DFT results

Task: estimate the AM05 result for delafossite AgInO2 (+1.2% biaxial strain in the (0001) plane).
Answer: theoretical smallest direct gap 0.915 eV
Measurements on unstrained AgInO2 (3-layer polytype, R-3m) find a smallest direct gap of 3.0 eV (powder, diffuse reflectance).